Within HSE06 hybrid DFT, jadeite (NaAlSi2O6) (C2/c) is found to have a calculated E$_{gap}$ of 7.4 eV.
monoclinic Co$_2$Zr$_3$Si$_4$ (C2/m) was studied in r2SCAN meta-GGA, where its bulk modulus equals 163 GPa.
Within r2SCAN meta-GGA, monoclinic HfAg$_2$Se$_3$ (C2/m) (at 2 GPa) is found to have a lattice parameter a of 19.82 Å, a unit-cell parameter b of 3.886 Å, a length of lattice vector c of 7.080 Å, a ρ$_{calc}$ of 7.694 g/cm³, an average nearest-neighbor distance of 2.578 Å and a smallest first-neighbour distance of hafnium of 2.534 Å.
Within HSE06 hybrid DFT, Na3PuV2Se6 (C2/m, monoclinic) is found to have a calculated direct gap E$_g$^dir of 1.10 eV.
trigonal Zn$_4$CdMgO$_6$ (P3) (-1.5% biaxial strain in the (0001) plane) was studied in GGA-PBEsol, where its strain energy per atom equals 3.496 meV atom⁻¹ and its average in-plane stress (tensile positive) equals -2.871 GPa.
Within r2SCAN+U, normal spinel dimagnesium titanate (Fd-3m) is found to have a calculated E$_{gap}$ of 5.1 eV.
Platinum at the silver position in tetragonal AGS (25% Pt) was studied in GGA-PBEsol, where its calculated electronic gap between occupied and empty levels equals 0.000 eV.
AgInSe$_2$(110) grown on CdGeAs$_2$(110) was studied in r2SCAN+rVV10 with HSE06 band edges (remark: not checked against measurements), where its valence band step from CdGeAs$_2$ to AgInSe$_2$ equals -0.51 eV and its conduction band step from CdGeAs$_2$ to AgInSe$_2$ equals -0.08 eV.
An yttrium vacancy defect in hexagonal yttrium(III) oxide (P-3m1) (in the growth that favours it most) was studied in r2SCAN with HSE06 band edges (remark: further charges may be stable), where its defect formation energy at the valence band maximum (q = +2) equals 2.90 eV, its defect formation energy at the valence band maximum (q = +1) equals 3.52 eV, its defect formation energy at the valence band maximum (q = 0) equals 5.01 eV, its defect formation energy at the valence band maximum (q = -1) equals 6.25 eV and its defect formation energy at the valence band maximum (q = -3) equals 9.12 eV.
tetragonal AgNiSrGe$_2$ (I-4m2) was studied in r2SCAN meta-GGA, where its wavelength of the dip in R(λ) equals 610 nm and its reflectance at the dip equals 34 %.
BiAsTe3 (P21/m) was studied in HSE06 with spin–orbit coupling, where its intrinsic S at room temperature equals -97 μV K⁻¹, its intrinsic S at 600 K equals -95 μV K⁻¹ and its intrinsic S at 900 K equals -84 μV K⁻¹.
monoclinic Tc$_2$Sc$_5$O$_{12}$ (C2/m) was studied in r2SCAN meta-GGA, where its density of states effective mass for electrons equals 2.0 m_e, its N$_C$ (300 K) equals 7.2e+19 cm⁻³, its gap to the next-higher conduction band in the same spin channel equals 0.00 eV, its ΔE from CBM to opposite-spin CBM equals 0.41 eV, its effective mass of a hole (m*$_h$) equals 5.6 m_e and its hole density-of-states effective mass equals 6.2 m_e.
cubic Al$_3$Pd$_4$Ge (Im-3m) was studied in r2SCAN meta-GGA, where its volume per atom equals 14 Å³/atom.
NaCuCdS2 (P3m1) (at 4.5 GPa) was studied in GGA-PBEsol, where its volume per atom equals 18 Å³/atom.
monoclinic AgTlCsTe$_2$ (C2/m) was studied in r2SCAN+rVV10, where its electric field gradient V$_{zz}$ at Ag equals 6.79 ×10²¹ V/m² and its Ag quadrupolar asymmetry parameter η$_Q$ equals 0.35.
Within r2SCAN+rVV10 with HSE06 band edges, Sb$_2$Te(0001) deposited on Ge$_2$Sb$_2$Te$_5$(0001) (remark: this method failed a lab check: a barrier's change between two metals on one substrate) is found to have an n-type Schottky barrier of -0.0880 eV and a p-type Schottky barrier of 0.421 eV.
monoclinic C$_{12}$H$_{13}$N$_3$O$_4$ (Cc) was studied in r2SCAN+rVV10, where its heat of formation equals -0.2 eV atom⁻¹.
CaAgF4 (I41/a) was studied in r2SCAN shifted to the HSE06 gap, where its index of refraction at 589 nm for light polarized perpendicular to the c-axis equals 1.81 and its refractive index along the c axis at 589 nm equals 1.57.
monoclinic YGeF$_7$ (P2$_1$) (at 300 K) was studied in r2SCAN meta-GGA, where its κ$_L$ equals 1.7 W/mK, its isotopically pure lattice thermal conductivity equals 1.7 W/mK, its lattice thermal conductivity at a grain size of 100 nm equals 1.5 W/mK, its lattice heat diffusivity equals 0.66 mm²/s, its volumetric heat capacity at constant volume equals 2.53 MJ/(m³ K) and its mode-heat-capacity-weighted average anharmonic linewidth as a percentage of frequency equals 3.6.
Within r2SCAN meta-GGA, monoclinic TiZr$_2$Pb$_3$O$_9$ (Cm) is found to have a B of 119 GPa.
Experiment gives C16H2Br2F10N4 (P-1) a = 4.959, b = 8.559, c = 10.259 Å (single crystal, 100 K, single-crystal X-ray diffraction, on the paper's own axes). Within HSE06+D3, triclinic C$_{16}$H$_2$Br$_2$F$_{10}$N$_4$ (P-1) is found to have a lattice parameter a of 4.980 Å, a unit-cell parameter b of 8.713 Å, a length of lattice vector c of 10.22 Å, a ρ$_{calc}$ of 2.300 g/cm³, an average nearest-neighbor distance of 1.342 Å and a smallest first-neighbour distance of carbon of 1.081 Å.
hexagonal GaMg$_{14}$Sb (P-6m2) was studied in r2SCAN meta-GGA, where its absorption cross section per unit volume of a small sphere in water from 400 to 700 nm equals 6.3 μm²/μm³ and its absorption cross section per unit volume of a small sphere in water from 700 to 1350 nm equals 1.7 μm²/μm³.
Within r2SCAN0, tetragonal ordered MgS$_{0.5}$Te$_{0.5}$ (I-42d) (at 1 GPa) is found to have a calculated E$_{gap}$ of 4.5 eV.
trigonal Al$_3$SiCN$_3$ (P3m1) was studied in HSE06 hybrid DFT, where its calculated E$_{gap}$ equals 4.8 eV.